Simulation summary

- tetragonal YOF [P4/nmm, no. 129]: r2SCAN bandgap at 300 K computed with the r²SCAN functional 4.75 eV; vs measured: YOF (R-3m): band gap = 7.2 eV (powder)
- Sr2GeO4 [P2_1/c, no. 14]: r2SCAN bandgap at 300 K computed with the r²SCAN functional 3.36 eV